DFT results

[rev-vdW-DF2] LiBiO2 (P4mm): volume = 14.2 A^3/atom [experimental value: LiBiO2 (Ibam): volume 14.51 Å³/atom (diffraction)]
[PET-OMat-S (machine-learned potential)] O3-NaScO2 (R-3m): volume = 12.0 A^3/atom [experimental value: volume 11.77 Å³/atom (diffraction)]
[MACE-MPA-0 (machine-learned potential)] TaSi (Pm-3m): volume = 16.0 A^3/atom
[DFT-PBE] YGaN2 (P-4m2): volume = 14.9 A^3/atom
[DFT-PBEsol] fluorite-type purple plague, (110) biaxial strain, ε = -0.8%: volume = 17.9 A^3/atom [experimental value: unstrained AuAl2 (Fm-3m): volume 18.00 Å³/atom (diffraction)]
[DFT-r2SCAN] CrB3S6 (P63/m): volume = 19.7 A^3/atom
[DFT-r2SCAN] Rb2LiLuSb2 (P-4m2): volume = 35.4 A^3/atom
[MACE-MPA-0 (machine-learned potential)] AgCuSn2 (P-3m1): volume = 21.7 A^3/atom
[DFT-r2SCAN] KCd(CO3)F (P-6m2): volume = 13.9 A^3/atom [experimental value: volume 14.44 Å³/atom (293 K, diffraction)]
[r2SCAN+D4] Te6Br2Cl2 (P-1): volume = 35.4 A^3/atom
[DFT (LDA)] MgAgAs-type LuNiSb: volume = 19.0 A^3/atom [experimental value: volume 20.04 Å³/atom (diffraction)]
[DFT-PBEsol] Ru2Os4B7H (P63/mmc): volume = 9.3 A^3/atom
[PET-OMat-S (machine-learned potential)] beta-lithium nitride: volume = 8.6 A^3/atom [experimental value: Li3N (P6/mmm): volume 11.36 Å³/atom (diffraction)]
[DFT-PBE] GeSi7 (Pm): volume = 20.8 A^3/atom
[r2SCAN+rVV10] Ba3NiPd (R3m): volume = 40.0 A^3/atom
[r2SCAN+rVV10] Rb2CuTaSe4 (F222): volume = 30.2 A^3/atom [experimental value: Rb2CuTaSe4 (Fddd): volume 31.01 Å³/atom (diffraction)]
[DFT-PBE] TaNbMoP3 (P3m1): volume = 15.5 A^3/atom
[DFT-r2SCAN] KBaFeH7 (P-421m), non-spin-polarized: volume = 13.5 A^3/atom
[DFT-r2SCAN] LaNi2Sb2 (I4/mmm): volume = 20.6 A^3/atom
[DFT-r2SCAN] Na2CdS2 (Pbcn): volume = 23.8 A^3/atom
[DFT-r2SCAN] IrSbTe (P213): volume = 22.3 A^3/atom
[DFT-r2SCAN] KCuF4 (I4/mcm): volume = 15.3 A^3/atom
[DFT-r2SCAN] CaPb (P4/mmm): volume = 29.4 A^3/atom
[PET-MAD-S 1.6 (machine-learned potential)] aluminum antimonide (F-43m): volume = 29.6 A^3/atom [experimental value: volume 28.86 Å³/atom (diffraction)]
[DFT-PBEsol] Al (Fm-3m): volume = 16.1 A^3/atom [experimental value: volume 16.60 Å³/atom (diffraction)]
[DFT (LDA)] CoSn (Pm-3m): volume = 14.5 A^3/atom
[PBEsol+D3] rock-salt strontium oxide (Fm-3m), (111) biaxial strain, ε = -0.5%: volume = 16.5 A^3/atom [experimental value: unstrained SrO (Fm-3m): volume 17.18 Å³/atom (diffraction)]
[r2SCAN+rVV10] Mg2Al2Se3S2 (P-3m1): volume = 21.9 A^3/atom
[DFT-r2SCAN] δ-AuSn, (11-20) biaxial strain, ε = -0.8%: volume = 22.8 A^3/atom [experimental value: unstrained AuSn (P63/mmc): volume 22.35 Å³/atom (diffraction)]
[r2SCAN+U] Mn4F11 (P-1): volume = 12.9 A^3/atom
[DFT-r2SCAN] RhCuH2 (P-6m2): volume = 7.7 A^3/atom
[SevenNet-l3i5 (machine-learned potential)] ZrW3C4 (R-3m): volume = 11.1 A^3/atom